Computed values

[r2SCAN, harmonic] scheelite-type ZnCaF₄: one-dimensional root-mean-square displacement of fluorine at 298 K from r2SCAN = 0.131 Å
[DFT-r2SCAN] rubidium lithium gallium fluoride (Rb₃Li₂GaF₉) (space group P3̄m1): volume per atom = 13.6 Å3/atom
[DFT-HSE06] La₂Cs₂TeSe₃ (space group P3m1): calculated energy gap = 2.37 eV
[DFT-r2SCAN] Sr3Ag2 (space group R-3): resistivity × MFP, worst axis = 35.1 ×10⁻¹⁶ Ω m²
[r2SCAN+U] InTi2F8 (space group Immm): average Bader volume of In = 28.2 Å^3, average Bader volume of Ti = 8.3 Å^3, average Bader volume of F = 16.9 Å^3
[DFT-r2SCAN] barium strontium gold germanide (BaSrAuGe) (space group R3m), keeping the BaSrCuGe lattice: mean density of states in a window of roughly ±0.2 eV centred on E_F = 0.630 states/eV per atom, average Fermi velocity = 3.764 10⁵ m/s, direction-averaged Drude plasma frequency = 2.995 eV, intraband plasma energy for polarisation parallel to the basal plane = 3.506 eV, intraband plasma frequency ω_p (E ∥ c) = 1.526 eV, product of resistivity and electron mean free path, averaged over directions = 26.92 10⁻¹⁶ Ω m²
[DFT-r2SCAN] NiAs-type NiTe, (101̄1) surface, half a layer of Ni termination above Te: outward displacement of the outermost Ni atoms relative to the slab centre = -2.38 Å
[DFT-HSE06] NaErO2 (space group C2/c) (remark: 4f levels left out): calculated energy gap = 5.87 eV
[DFT-r2SCAN] ScFeGe (space group P-62m): highest spin moment in any atom-centred sphere = 2.79 Bohr magnetons; vs measured: ordered moment = 0.53 μB (hexagonal Fe2P-type, single crystal, for Fe, 4 K, single-crystal neutron diffraction)
[DFT-r2SCAN] barium magnesium phosphide (BaMg₅P₄) (space group P3̄m1), uniaxial [11̄00] strain of +0.75%: wavenumber of the lowest-lying optical phonon at the Brillouin zone centre (negative if imaginary) = 73.50 1/cm, average electronic part of the relative permittivity = 7.684, directionally averaged long-wavelength refractive index = 2.772
[r2SCAN+rVV10] C₁₁H₁₆N₄O₂S (space group P1̄): minimum carbon–sulfur bond distance d_min = 1.73 Å
[DFT-r2SCAN] CaSiN₂ (space group I4̄2d): maximum Pockels coefficient r_max = 3.13 pm/V, maximum electro-optic figure of merit n³r = 31.8 pm/V, largest electro-optic n³r normalised to the permittivity along the field = 1.81 pm/V
[DFT-r2SCAN] vanadium sulfide (VS₃) (space group Pnnm): TDDFT reflectance at 58.4 nm = 22.2 %, TDDFT reflectance at 30.4 nm = 0.19 %, inverse absorption coefficient α⁻¹ at 58.4 nm from time-dependent density functional theory = 10.7 nm, inverse absorption coefficient α⁻¹ at 30.4 nm from time-dependent density functional theory = 79.8 nm
[DFT-r2SCAN] Co₄Nb₃Ge₂Si₂ (space group Immm): calculated energy gap = 0.00 eV
[DFT-r2SCAN] Zn₂SiO₄ (space group Pnma) (remark: elastically unstable): stiffness coefficient c44 = 42.7 GPa, stiffness coefficient c55 = 53.1 GPa, stiffness coefficient c66 = -4.9 GPa
[r2SCAN + spin-orbit coupling] akimotoite (MgSiO₃), positive charge carriers (holes): peak thermoelectric power factor per relaxation time at 300 K = 29 ×10¹⁰ W/(m K² s), peak thermoelectric power factor per relaxation time at 600 K = 41 ×10¹⁰ W/(m K² s), peak thermoelectric power factor per relaxation time at 900 K = 43 ×10¹⁰ W/(m K² s)
[DFT-PBEsol] WCl6 (space group R-3): calculated lowest direct bandgap = 1.78 eV
[DFT-HSE06] magnesium scandium gallium oxide (MgScGaO₄) (space group Imma), Va_Mg (remark: further charges may be stable): transition level (0/+2) above E_v = 0.64 eV, transition level (0/+2) below E_c = 4.14 eV, acceptor level (−1/0) above E_v = 1.47 eV, acceptor level (−1/0) below E_c = 3.31 eV, double acceptor level (−2/−1) above E_v = 1.50 eV, double acceptor level (−2/−1) below E_c = 3.28 eV
[r2SCAN+U] FeCoLa₂Sr₂O₈ (space group Pm): magnetic moment per atom = 0.00 μ_B/atom
[r2SCAN+D4] ZnSrB₂O₅ (space group C2) (remark: without LO-TO splitting): ω_max(Γ) = 1368 1/cm
[r2SCAN+U] manganese iron oxide (Mn₃Fe₂O₈) (space group C2/m): mean Bader effective charge Q_B of Mn = 1.99 e, mean Bader effective charge Q_B of Fe = 1.56 e, mean Bader effective charge Q_B of O = -1.14 e
[r2SCAN+rVV10] C₁₉H₁₄N₂O₃ (space group P1̄): conduction-band effective mass = 12.00 m0
[DFT-r2SCAN] niobium iron boride (NbFeB₂) (space group Pnma): ΔH_f = -0.59 eV atom⁻¹
[r2SCAN+rVV10] cesium lanthanum chloride (Cs₃LaCl₆) (space group C2/c): distance to the convex hull = 18 meV/atom, cohesive energy of the solid = 4.01 eV atom⁻¹, calculated density = 3.46 g/cc
[r2SCAN with HSE06 band edges] strontium gallium tantalum oxide (Sr₂GaTaO₆) (space group I4/m), Ga_Sr: transition level (−1/+1) above E_v = 2.91 eV, transition level (−1/+1) below E_c = 2.75 eV
[DFT-r2SCAN] yttrium platinum zinc germanide (Y₂Pt₃ZnGe₄) (space group P4̄m2): plasma frequency = 4.82 eV, root-mean-square Fermi velocity = 7.78 ×10⁵ m/s, λ × ρ_0 = 16.9 ×10⁻¹⁶ Ω m², ħω_p,min = 4.31 eV, highest plasma frequency ω_p in any direction = 5.06 eV, product of resistivity and electron mean free path along the most favourable axis = 15.5 ×10⁻¹⁶ Ω m²
[r2SCAN + spin-orbit coupling] titanium iron silicide (TiFe₄Si₃) (space group P4/mmm), positive charge carriers (holes) (remark: The undoped crystal's own electrons and holes change the coefficient by 10 μV/K or more up to 10¹⁹ per cm³ at 300 K, up to 10²⁰ at 600 K and up to 10²⁰ at 900 K, and the second set's often at heavier doping and lower temperature too. Those values hang on the gap, and on giving electrons and holes the same relaxation time. HSE06 gives these bands a gap of 1.10 eV): thermoelectric power at 600 K and a carrier density of 1e+18 cm⁻³ = 154 μV K⁻¹, thermoelectric power at 600 K and a carrier density of 1e+19 cm⁻³ = 161 μV K⁻¹, thermoelectric power at 600 K and a carrier density of 1e+20 cm⁻³ = 169 μV K⁻¹, thermoelectric power at 600 K and a carrier density of 1e+21 cm⁻³ = 64 μV K⁻¹
[r2SCAN+rVV10] Ru₄HfBa₆CsO₁₈ (space group R3m): maximum on-site magnetic moment = 1.39 Bohr magnetons, net magnetization = 0.00 T
[DFT-PBEsol] Ta₂Nb₂CN₃ (space group Pm): wavenumber of the lowest-lying optical phonon at the Brillouin zone centre (negative if imaginary) = 158.2 1/cm, λ_ep = 0.254, electron mean free path λ (300 K) = 7.631 nm
[DFT-r2SCAN] Al₆GaBN₈ (space group P4̄m2): wavenumber of the lowest-lying optical phonon at the Brillouin zone centre (negative if imaginary) = 204.0 1/cm, Tr(κ_L)/3 at 300 K = 64.40 W/mK, lattice contribution to the thermal conductivity normal to the c axis at 300 K = 64.99 W/mK, κ_L along the c axis at 300 K = 63.20 W/mK, Tr(κ_L)/3 at 300 K with zero isotopic mass variance = 66.12 W/mK
[DFT-r2SCAN] intermetallic Mg₂Cu₂Zn (space group Immm): ΔH_f = -0.11 eV atom⁻¹
[DFT-r2SCAN] intermetallic YRu₄Sn₆ (space group I4̄2m), (101) surface, Ru termination above Sn: workfunction = 4.48 eV